First-principles data

Crystal  Space group  System  Functional  Result  experimental value
cubic BaCl2  Fm-3m  at p = 2 GPa  DFT-LDA  orientationally averaged effective hole mass (harmonic average) 1.001 m0  -
sodium lithium antimonide (Na2LiSb)  P63mc  -  GGA-PBEsol  orientationally averaged effective hole mass (harmonic average) 0.254 m0; shear modulus (VRH average) 7.47 GPa; E_VRH 19.97 GPa; highest Γ-point phonon frequency of the simulation cell 327.9 cm^-1; ΔE_mix vs. P63/mmc Na3Sb and P63/mmc Li3Sb 54.62 meV/atom; polycrystalline Poisson's ratio ν (Hill average) 0.338  -
wurtzite BP  -  +0.8% isotropic strain within the (11-20) plane  PBE+rVV10L  orientationally averaged effective hole mass (harmonic average) 0.362 m0; strain-induced change in total energy 2.004 meV/atom; mean in-plane stress σ_∥ (positive = tensile) 3.473 GPa  -
2H-SnS2  P-3m1  -2% isotropic strain within the (0001) plane  DFT-LDA  orientationally averaged effective hole mass (harmonic average) 0.527 m0  -
ZnSiN2  R3m  -  PBEsol+D3(BJ)  orientationally averaged effective hole mass (harmonic average) 0.573 m0  -
sphalerite (ZnS)  -  +1.6% isotropic strain within the (001) plane  GGA-PBEsol  orientationally averaged effective hole mass (harmonic average) 0.350 m0; shear modulus (VRH average) 34.43 GPa; E_VRH 89.69 GPa; strain-induced change in total energy 2.226 meV/atom; polycrystalline Poisson's ratio ν (Hill average) 0.303  unstrained ZnS (F-43m): Young's modulus = 74 GPa (polycrystal, standard CVD), Poisson's ratio = 0.32 (295 K, Voigt-Reuss-Hill average of measured elastic constants); unstrained ZnS (cubic, F-43m): shear modulus = 31.5 GPa; unstrained ZnS (zincblende, F-43m): hole mass = 0.59 m_e (300 K)
ScInGe2O7  C2  -  GGA-PBE  orientationally averaged effective hole mass (harmonic average) 1.527 m0; shear modulus (VRH average) 49.68 GPa; E_VRH 132.7 GPa; highest Γ-point phonon frequency of the simulation cell 928.4 cm^-1  -
antifluorite Na2Te  -  -  PBEsol+D3  orientationally averaged effective hole mass (harmonic average) 0.624 m0  -